formula, space group, case, experiment, theory, volume [Å³ per atom]
triclinic C12H13N3O3, "P-1, no. 2", -, -, r²SCAN+rVV10, 9
MgCu2-type ZrV2, -, treated as non-magnetic, ZrV2 (Fd-3m): volume 17.09 Å³/atom (diffraction), r²SCAN, 16
trigonal Sc3ZrC2S2, "P3m1, no. 156", -, -, r²SCAN, 15
AgSe, Cmcm, -, -, r²SCAN+rVV10, 24